Reported measurements

[experimental] Tl3BS3 (P21/m, 14 atoms per cell, diffraction): cell volume = 350 Å³
[experimental] CuS2 (cubic, Pa-3, 12 atoms per cell, synthesised at high pressure): cell volume = 194 Å³